Values from experiment

Researchers measured NaMgPO4 (P212121, 84 atoms per cell, diffraction) and found that its volume of the conventional unit cell is 918.3 Å³.